According to r²SCAN, Ti2CuAl3 [#166] has a volume of 15.1 Å³/atom.
According to r²SCAN, Y3CuSn3 [#12] has a volume of 24.9 Å³/atom.
According to r²SCAN, Ti2PdPtCu2Ga2 [P-4m2] has a volume of 14.2 Å³/atom.
At the HSE06 level, Zn2SO [#6] shows a volume of 15.5 Å³/atom.
According to r2SCAN+rVV10, Hf2ZrPd4Ge2Si2 [#71] has a volume of 16.2 Å³/atom.
At the r²SCAN level, La2ZrPt4Ge3 [P-4m2] shows a volume of 20.2 Å³/atom.
At the r²SCAN level, V4W2Ga3C3 [#15] shows a volume of 12.2 Å³/atom.
According to PBEsol, Lu6O3N2 [#12] has a volume of 14.0 Å³/atom.
According to PET-OMAD-S (machine-learned potential), Al2Cu [#15] has a volume of 14.2 Å³/atom. When Al2Cu (I4/mcm) is measured, the volume is 14.96 Å³/atom (diffraction).
According to r2SCAN+rVV10, Pr5Ru2O12 [C2/m] has a volume of 14.7 Å³/atom.
At the r2SCAN+U+rVV10 level, KIn2TiBr6 [P-1] shows a volume of 33.2 Å³/atom.
According to r²SCAN, Ti3Nb4N7 [#166] has a volume of 10.2 Å³/atom.